Simulation summary

Q: What does r2SCAN+rVV10 give for monoclinic RbAgPu2Cl8 in P2/m?
A: The E_above_hull is 99 meV/atom, the atomisation energy per atom is 3.92 eV/atom, the ρ is 4.45 g/cm3 and the formation energy per atom including spin-orbit coupling is -2.073 eV/atom.

Q: What does DFT-r2SCAN give for CaCu8Zn3 in P3m1?
A: The resistivity–mean free path product along the worst axis is 14.1 ×10⁻¹⁶ Ω m².

Q: What does r2SCAN+rVV10 give for the (10-11) surface of rhombohedral BiSb2Te4 in R-3m (top layer Sb, then Te)?
A: The work function φ is 4.29 eV.

Q: What does DFT-r2SCAN give for tetragonal AlRuO4 in I4_1md?
A: The max. AM spin splitting is 0.78 eV, the average AM spin splitting is 0.183 eV and the energy of the lowest non-altermagnetic order relative to the lowest altermagnetic order is 13.8 meV per magnetic atom.

Task: estimate the r2SCAN+rVV10 result for PrIn2Cl5 in Pnma.
Answer: elastic constant C44 16.7 GPa, elastic constant C55 6.9 GPa and elastic constant C66 14.6 GPa

Q: What does DFT-r2SCAN give for tetragonal silver tetrafluoroaurate in I4/mcm (at 300 kelvin)?
A: The cutoff frequency for 50% of the phonon heat transport in 100 nm grains is 40 cm⁻¹ and the cutoff frequency for 90% of the phonon heat transport in 100 nm grains is 141 cm⁻¹.

Q: What does r2SCAN+rVV10 give for monoclinic Y6P2Te3S in C2/m?
A: The color coordinate L* is 60, the CIE a* is 3, the colour coordinate b* is 5 and the C* is 6.

Task: estimate the r2SCAN+rVV10 result for monoclinic copper zinc silicon sulfide in C2/m.
Answer: volume 18.4 Å3/atom
Experimentally, Cu2ZnSiS4 (Pmn21) has a volume of 18.26 Å³/atom (296 K, diffraction).

Task: estimate the r2SCAN+rVV10 result for 6H-cesium cadmium chloride.
Answer: E_above_hull 0.0 meV/atom, atomisation energy per atom 3.07 eV/atom and ρ 4.04 g/cm3
Measurements on CsCdCl3 (P63/mmc) find a density of 3.96 g/cm³ (single crystal, measured density).

Task: estimate the r2SCAN+U+rVV10 result for rhombohedral RbTl2CrBr6 in R-3.
Answer: valence band effective density of states N_v at room temperature 2.3e+19 cm⁻³, ΔE to next VB (same spin) 0.31 eV and depth of the opposite-spin valence-band top below the VBM 0.20 eV

Q: What does DFT-r2SCAN give for Al2SiO5 in Pm?
A: The energy offset between the first and second valence bands is 0.09 eV.

Q: What does DFT-r2SCAN give for rhombohedral Sr3CdIrO6 in R-3c?
A: The Bader partial charge averaged over Sr sites is 1.59 e, the Bader partial charge averaged over Cd sites is 1.17 e, the Bader partial charge averaged over Ir sites is 1.61 e and the Bader partial charge averaged over O sites is -1.26 e.

Q: What does r2SCAN+D4 give for triclinic NbMoSb3Se2S2 in P-1?
A: The volume is 24.3 Å3/atom.

Q: What does DFT-r2SCAN give for trigonal NbNiP8 in P-31c?
A: The calculated band gap is 0.00 eV.

Task: estimate the PBEsol+D3(BJ) result for NaAg4Br5 in I4/mmm.
Answer: calculated direct band gap 2.462 eV

Q: What does HSE06 with spin–orbit coupling give for the junction between indium phosphide and AlGaAs (62.5% Al), (001) orientation, at the in-plane lattice constant of In0.79Ga0.21P?
A: The conduction-band edge of Al0.625Ga0.375As above that of InP is 0.487 eV, the valence-band edge of InP above that of Al0.625Ga0.375As is -0.147 eV, the calculated band gap of InP is 1.41 eV and the calculated band gap of Al0.625Ga0.375As is 1.75 eV.

Task: estimate the DFT-r2SCAN result for hexagonal DyCuAl in P-62m.
Answer: shear modulus G 47 GPa and modulus of elasticity in tension 120 GPa

Q: What does DD-RSH-CAM give for Si incorporated on the Hf sublattice (Si_Hf) in baddeleyite-type hafnium oxide?
A: The (0/-) defect level above the top of the valence band is 5.09 eV, the (0/-) defect level below the bottom of the conduction band is 1.77 eV, the (-/2-) defect level above the top of the valence band is 5.64 eV and the (-/2-) defect level below the bottom of the conduction band is 1.23 eV.

Task: estimate the r2SCAN+rVV10 with HSE06 band edges result for Pbam PbZrO3(011) on P212121 BaGeO3(001).
Answer: valence-band edge of PbZrO3 above that of BaGeO3 1.10 eV and conduction-band edge of PbZrO3 above that of BaGeO3 -0.87 eV

Task: estimate the DFT-r2SCAN result for MnCo3P4 in Pm.
Answer: density of states at the Fermi energy 0.19 per eV per atom

Q: What does r2SCAN shifted to the HSE06 gap give for monoclinic LiNb7O12 in P2_1/c?
A: The n(589 nm) at 6° from the a axis is 2.13, the refractive index approximately perpendicular to (001) at a wavelength of 589 nm is 2.82 and the n_b(589 nm) is 3.09.

Q: What does DFT-HSE06 give for monoclinic V(PO4)(OH) in C2/c?
A: The calculated E_g^dir is 2.83 eV.

Q: What does DFT-r2SCAN give for the C–Al complex (C_N–Al_B) in hexagonal boron nitride?
A: The (+/0) defect level above the top of the valence band is 0.45 eV and the (0/-) defect level above the top of the valence band is 2.16 eV.

Task: estimate the DFT-r2SCAN result for BaSr2F6 in I4/mmm.
Answer: max. phonon frequency 373 cm⁻¹, frequency of the uppermost LO branch as q → 0 373 cm⁻¹, centroid of the phonon DOS 203 cm⁻¹, Debye temp. (from avg. phonon frequency) 390 K, maximum phonon gap width Δω_max 17 cm⁻¹ and energy of zero-point lattice vibrations 37.8 meV/atom

Task: estimate the DFT-r2SCAN result for monoclinic CuGe13Si17P in Pm.
Answer: shortest Cu–P bond length 2.22 Å, shortest Si–P bond length 2.22 Å, shortest Cu–Si bond length 2.27 Å, shortest Ge–P bond length 2.31 Å, distance between nearest silicon atoms 2.34 Å and shortest Ge–Si bond length 2.38 Å

Task: estimate the DFT-r2SCAN result for La2Rh2PtSi3 in Amm2.
Answer: volume 19.1 Å3/atom

Q: What does DFT-r2SCAN give for TiPN3 in C2/c?
A: The E_above_hull is 76 meV/atom, the atomisation energy per atom is 5.51 eV/atom and the ρ is 4.08 g/cm3.

Q: What does DFT-HSE06 give for C11H14N4O9Zn in P-1?
A: The calculated E_g^dir is 3.84 eV and the calculated E_gap with SO coupling is 3.84 eV.

Task: estimate the r2SCAN+rVV10 result for monoclinic SrPdZrTe3 in P2_1/m.
Answer: abs(C_Q) for Pd 30.3 MHz, highest NQR transition frequency for Pd 9.05 MHz, zirconium electric field gradient (V_zz) -3.27 ×10²¹ V/m², asymmetry parameter of the electric field gradient at Zr 0.47, abs(C_Q) for Zr 13.9 MHz and highest NQR transition frequency for Zr 4.01 MHz

Task: estimate the DFT-r2SCAN result for La5Rh2In in I4/mcm.
Answer: La 5d electron count per atom (filled states) 2.1, band center ε_5d − E_F of occupied La states -1.76 eV, La 4f electron count per atom (filled states) 0.2, band center ε_4f − E_F of occupied La states -1.55 eV, Rh 4d electron count per atom (filled states) 8.3 and band center ε_4d − E_F of occupied Rh states -2.56 eV

Q: What does DFT-r2SCAN give for hexagonal Hf4SbAs2P in P-6m2?
A: The volume is 20.3 Å3/atom.

Q: What does PET-OMat-S (machine-learned potential) give for AgCuSn2 in P4/mmm?
A: The lowest optical-branch frequency at the BZ center (negative for an imaginary mode) is 26.76 cm⁻¹.